According to PBE0, the complex formed by C replacing O and F replacing O (CO–FO) in β-gallium oxide (space group C2/m, monoclinic) (remark: the host may rearrange around C_O–F_O(+3); the host may rearrange around C_O(+2)) has an E_bind ((C_O–F_O)³⁺ formed from C_O²⁺ + F_O⁺, positive means attraction) of -0.30 eV.
At the DFT (r2SCAN) level, Al1 Co6 Ge1 (space group P4/mmm, tetragonal) shows a Δa/a (%) per 1% ΔV/V of 0.33 and a percent change in lattice parameter c per 1% change in volume of 0.35.
According to r2SCAN+rVV10, NaCl(100) on a Ca2ZnN2(001) substrate has a work per unit area to separate the interface into two free surfaces of 0.326 J/m², a shortest nearest-neighbor distance across the interface of 2.54 Å and an interface dipole barrier of 0.267 eV.
At the r2SCAN+rVV10 level, Br9 Nb3 Tl2 (space group C2/m, monoclinic) (T = 300 K) shows a median heat-carrier MFP of 17 nm, a median vg (heat carriers) of 1.2 km s⁻¹ and a κ-weighted median phonon relaxation time of 13 ps.
At the DFT (r2SCAN) level, Na1 P2 Ru2 (space group I4/mmm, tetragonal) shows a principal EFG component Vzz at the Na site of -0.79 ×10²¹ V/m², an asymmetry parameter of the electric field gradient at Na of 0.00, a modulus of the sodium nuclear quadrupole coupling e²Qq/h of 1.98 MHz, a highest nuclear quadrupole resonance frequency of sodium of 0.992 MHz, a principal EFG component Vzz at the Ru site of 4.33 ×10²¹ V/m² and an asymmetry parameter of the electric field gradient at Ru of 0.00.
At the DFT (r2SCAN) level, C2 Hf3 N2 Zr1 (space group P4mm, tetragonal) shows a formation energy per atom of -1.57 eV atom⁻¹.
At the r2SCAN+rVV10 level, Cl6 Gd1 Np1 (space group C2, monoclinic) shows a V/N of 31.6 Å³ per atom.
At the r2SCAN+rVV10 level, non-crystalline germanium-sulfur (33.3 at.% Ge and 66.7 at.% S) (remark: a learned potential made the glass) shows a cv (harmonic, 100 K) of 0.273 J/(g K), a cv (harmonic, 150 K) of 0.363 J/(g K), a cv (harmonic, 200 K) of 0.421 J/(g K), a cv (harmonic, 250 K) of 0.458 J/(g K), a cv (harmonic, 300 K) of 0.481 J/(g K) and a cv (harmonic, 400 K) of 0.508 J/(g K).
At the HSE06 with spin–orbit coupling level, negative charge carriers (e⁻) in K4 P2 Pd1 S8 (space group P-1, triclinic) shows a thermopower at room temperature for a doping level of 1e+18 cm⁻³ of -642 μV K⁻¹, a thermopower at room temperature for a doping level of 1e+19 cm⁻³ of -444 μV K⁻¹, a thermopower at room temperature for a doping level of 1e+20 cm⁻³ of -247 μV K⁻¹ and a thermopower at room temperature for a doping level of 1e+21 cm⁻³ of -61 μV K⁻¹.
At the DFT (PBEsol) level, the In3 Ni2(11-20) surface (space group P-3m1, trigonal) (6.5 Å slab) shows a workfunction of 4.43 eV.
According to DFT (r2SCAN), Al2 Cu1 Pd1 (space group P4/mmm, tetragonal) has an unscreened free-carrier plasma energy ħω_p of 7.40 eV, a lowest plasmon energy ħω_pl of 17.31 eV, a solar-weighted absorptance of an optically thick sample of 34 %, a T_lum (film thickness 10 nm) of 22 %, a hyperbolic bandwidth of 0.00 eV and a ⟨ε2^inter⟩ (800–2500 nm) of 11.
According to hybrid DFT (HSE06), Br1 I1 La1 (space group R3m, rhombohedral) has a theoretical smallest direct gap of 1.48 eV and a theoretical SOC-corrected band gap of 0.76 eV.
According to DFT (r2SCAN), Ga15 In2 Zn2 (space group R-3m, rhombohedral) has a principal EFG component Vzz at the Zn site of 4.36 ×10²¹ V/m², an asymmetry parameter of the electric field gradient at Zn of 0.00, a modulus of the zinc nuclear quadrupole coupling e²Qq/h of 12.9 MHz, a highest nuclear quadrupole resonance frequency of zinc of 3.86 MHz, a principal EFG component Vzz at the In site of -4.32 ×10²¹ V/m² and an asymmetry parameter of the electric field gradient at In of 0.00.
According to r2SCAN+U, manganese(II) arsenate (Mn3(AsO4)2) (space group P2_1/c, monoclinic) has a V/N of 13.1 Å³ per atom. In experiments on Mn3(AsO4)2 (P21/c), the volume is 13.01 Å³/atom (293 K, diffraction).
At the DFT (r2SCAN) level, Sr2CrPt4Ge3 (space group P-4m2) shows a Drude plasma energy ħΩ_p of 3.13 eV, a root-mean-square Fermi velocity of 4.29 ×10⁵ m/s, a ρ0λ product of 23.1 ×10⁻¹⁶ Ω m², a lowest Drude plasma frequency of 0.76 eV, a largest principal plasma frequency of 3.79 eV and a ρλ along the most favorable axis of 15.8 ×10⁻¹⁶ Ω m².
According to an independent-particle absorption spectrum (r2SCAN, shifted to HSE06+D3's gap), Bi2 Na4 Sr1 (space group Fd-3m, cubic) has a theoretical energy of the absorption threshold above the fundamental gap of 0.06 eV.